Computed values

compound	symmetry	system	theory	result	lab value
intermetallic SrMn₂Al₉	P6/mmm, #191	-	DFT (r2SCAN)	modulus of rigidity 51.0 GPa; Young's modulus E 124 GPa; Poisson's ratio (μ) 0.22; ρ_calc 3.33 g cm⁻³; hydrostatic bulk modulus 72.0 GPa; elastic anisotropy (universal index) 0.18	-
Ba₂Ag(BO₃)₂	C2/m, #12	-	DFT (r2SCAN)	modulus of rigidity 27.2 GPa; Young's modulus E 71.9 GPa; Poisson's ratio (μ) 0.32; ρ_calc 5.28 g cm⁻³; hydrostatic bulk modulus 58.4 GPa; elastic anisotropy (universal index) 1.5	-
C₁₂H₁₈N₄	P2₁/c, #14	-	r2SCAN+rVV10	modulus of rigidity 4.9 GPa; Young's modulus E 12.8 GPa; Poisson's ratio (μ) 0.32; ρ_calc 1.27 g cm⁻³; hydrostatic bulk modulus 11.1 GPa; elastic anisotropy (universal index) 3.1	-
Ni₆GaSe₂ (nickel gallium selenide)	I4mm, #107	-	DFT (r2SCAN)	modulus of rigidity 61.2 GPa; Young's modulus E 159 GPa; Poisson's ratio (μ) 0.30; ρ_calc 8.18 g cm⁻³; hydrostatic bulk modulus 132 GPa; elastic anisotropy (universal index) 0.09	-
Th₃Sc₃Zr₄Pt₇Au₃Pb₇Sn₃	P3m1, #156	-	r2SCAN+rVV10	modulus of rigidity 41 GPa; Young's modulus E 109 GPa	-
ScSbS₃	P2₁/m, #11	-	r2SCAN+rVV10	modulus of rigidity 19.4 GPa; Young's modulus E 49.3 GPa; Poisson's ratio (μ) 0.27; ρ_calc 3.76 g cm⁻³; hydrostatic bulk modulus 31.7 GPa; elastic anisotropy (universal index) 2.3	-
intermetallic Pt₃CuZn₄	I4/mmm, #139	-	DFT (r2SCAN)	modulus of rigidity 63.4 GPa; Young's modulus E 170 GPa; Poisson's ratio (μ) 0.34; ρ_calc 13.7 g cm⁻³; hydrostatic bulk modulus 179 GPa; elastic anisotropy (universal index) 0.80	-
Er₂O₂Se	P3̄m1, #164	-	DFT (r2SCAN)	modulus of rigidity 72.9 GPa; Young's modulus E 184 GPa; Poisson's ratio (μ) 0.26; ρ_calc 8.90 g cm⁻³; hydrostatic bulk modulus 127 GPa; elastic anisotropy (universal index) 0.09	-
intermetallic ScRuPdGa	F4̄3m, #216	-	DFT (r2SCAN)	modulus of rigidity 75.7 GPa; Young's modulus E 197 GPa; Poisson's ratio (μ) 0.30; ρ_calc 8.85 g cm⁻³; hydrostatic bulk modulus 168 GPa; elastic anisotropy (universal index) 0.09	-
NiGa₂S₄ (nickel gallium sulfide)	P3̄m1, #164	-	r2SCAN+rVV10	modulus of rigidity 27.2 GPa; Young's modulus E 68.2 GPa; Poisson's ratio (μ) 0.25; ρ_calc 3.99 g cm⁻³; hydrostatic bulk modulus 40.5 GPa; elastic anisotropy (universal index) 2.4	-
C₃H₁₀Cl₂N₂O₄	P1̄, #2	-	r2SCAN+rVV10	modulus of rigidity 7.9 GPa; Young's modulus E 20.6 GPa; Poisson's ratio (μ) 0.30; ρ_calc 1.76 g cm⁻³; hydrostatic bulk modulus 16.9 GPa; elastic anisotropy (universal index) 2.0	-
Sb2As	C2/m	-	r2SCAN+rVV10	modulus of rigidity 24.9 GPa; Young's modulus E 62.7 GPa; Poisson's ratio (μ) 0.26; ρ_calc 6.67 g cm⁻³; hydrostatic bulk modulus 40.3 GPa; elastic anisotropy (universal index) 6.0	-
Fr₂NaBiBr₆ (francium sodium bismuth bromide)	Fm3̄m, #225	-	r2SCAN+rVV10	modulus of rigidity 11.1 GPa; Young's modulus E 28.2 GPa; Poisson's ratio (μ) 0.27; ρ_calc 5.23 g cm⁻³; hydrostatic bulk modulus 20.2 GPa; elastic anisotropy (universal index) 0.55	-
SrGeTeO₆	P312, #149	-	DFT (r2SCAN)	modulus of rigidity 56.2 GPa; Young's modulus E 144 GPa; Poisson's ratio (μ) 0.28; ρ_calc 5.24 g cm⁻³; hydrostatic bulk modulus 102 GPa; elastic anisotropy (universal index) 1.2	-
Nb2Ru3Zn	Cmmm	-	DFT (r2SCAN)	modulus of rigidity 101 GPa; Young's modulus E 266 GPa; Poisson's ratio (μ) 0.31; ρ_calc 10.2 g cm⁻³; hydrostatic bulk modulus 237 GPa; elastic anisotropy (universal index) 0.06	-
Sr₃Zn₃Te₂O₁₂	Ia3̄d, #230	-	r2SCAN+rVV10	modulus of rigidity 59 GPa; Young's modulus E 154 GPa	-
K2EuWO4(PO4)	Ibca	-	DFT (r2SCAN)	modulus of rigidity 22.3 GPa; Young's modulus E 58.8 GPa; Poisson's ratio (μ) 0.32; ρ_calc 4.47 g cm⁻³; hydrostatic bulk modulus 52.4 GPa; elastic anisotropy (universal index) 2.2	-
Y3IrAg2In3	P-62m	-	DFT (r2SCAN)	modulus of rigidity 34.3 GPa; Young's modulus E 90.8 GPa; Poisson's ratio (μ) 0.32; ρ_calc 8.30 g cm⁻³; hydrostatic bulk modulus 85.1 GPa; elastic anisotropy (universal index) 0.67	-
intermetallic TaNi₄Rh	F4̄3m, #216	-	DFT (r2SCAN)	modulus of rigidity 129 GPa; Young's modulus E 331 GPa; Poisson's ratio (μ) 0.28; ρ_calc 12 g cm⁻³; hydrostatic bulk modulus 254 GPa; elastic anisotropy (universal index) 0.01	-
CaSc2Zr3N6	C2/m	-	DFT (r2SCAN)	modulus of rigidity 161 GPa; Young's modulus E 386 GPa; Poisson's ratio (μ) 0.20; ρ_calc 5.54 g cm⁻³; hydrostatic bulk modulus 214 GPa; elastic anisotropy (universal index) 0.01	-
Mg8Hg3MoSbTe11	P1	-	r2SCAN+rVV10	modulus of rigidity 11 GPa; Young's modulus E 30 GPa	-
anti-CdCl2-type Y₂C	-	spin polarisation off	r2SCAN+rVV10	modulus of rigidity 30.6 GPa; Young's modulus E 79.8 GPa	-
petedunnite (CaZnSi2O6)	C2/c	-	DFT (r2SCAN)	modulus of rigidity 62 GPa; Young's modulus E 158 GPa	-
RhPt₃B₂ (rhodium platinum boride)	Pm, #6	-	DFT (r2SCAN)	modulus of rigidity 46.5 GPa; Young's modulus E 131 GPa; Poisson's ratio (μ) 0.41; ρ_calc 15.4 g cm⁻³; hydrostatic bulk modulus 247 GPa; elastic anisotropy (universal index) 2.3	-
Y₈P₃NS₃	R3̄m, #166	-	DFT (r2SCAN)	modulus of rigidity 59.4 GPa; Young's modulus E 146 GPa; Poisson's ratio (μ) 0.23; ρ_calc 4.52 g cm⁻³; hydrostatic bulk modulus 89.9 GPa; elastic anisotropy (universal index) 0.59	-
Y4MgZn2Al	R-3m	-	DFT (r2SCAN)	modulus of rigidity 35.5 GPa; Young's modulus E 88.5 GPa; Poisson's ratio (μ) 0.25; ρ_calc 4.63 g cm⁻³; hydrostatic bulk modulus 58.2 GPa; elastic anisotropy (universal index) 1.1	-
Ti₇Sn₃H₂ (titanium tin hydride)	Cmmm, #65	-	DFT (r2SCAN)	modulus of rigidity 49 GPa; Young's modulus E 128 GPa	-
As₃Se₂	R3̄m, #166	-	r2SCAN+rVV10	modulus of rigidity 17.0 GPa; Young's modulus E 44.8 GPa; Poisson's ratio (μ) 0.32; ρ_calc 5.66 g cm⁻³; hydrostatic bulk modulus 31.1 GPa; elastic anisotropy (universal index) 4.1	-
intermetallic MgAu₃Zn₃	R3̄, #148	-	DFT (r2SCAN)	modulus of rigidity 34.4 GPa; Young's modulus E 92.9 GPa; Poisson's ratio (μ) 0.35; ρ_calc 11.2 g cm⁻³; hydrostatic bulk modulus 103 GPa; elastic anisotropy (universal index) 0.08	-
BaReH₉ (barium rhenium hydride)	Cmcm, #63	-	DFT (r2SCAN)	modulus of rigidity 17.3 GPa; Young's modulus E 44.2 GPa; Poisson's ratio (μ) 0.28; ρ_calc 4.88 g cm⁻³; hydrostatic bulk modulus 33.0 GPa; elastic anisotropy (universal index) 0.18	BaReH9 (P63/mmc): density 4.86 g/cm³, bulk modulus 23.9 GPa (powder, X-ray diffraction in a diamond anvil cell to 33 GPa)
intermetallic LaAg₃Zn₂	P6/mmm, #191	-	DFT (r2SCAN)	modulus of rigidity 32.9 GPa; Young's modulus E 87.4 GPa; Poisson's ratio (μ) 0.33; ρ_calc 8.23 g cm⁻³; hydrostatic bulk modulus 84.1 GPa; elastic anisotropy (universal index) 0.06	-
SrNiF4	Cmc21	-	r2SCAN+U	modulus of rigidity 31 GPa; Young's modulus E 82 GPa	-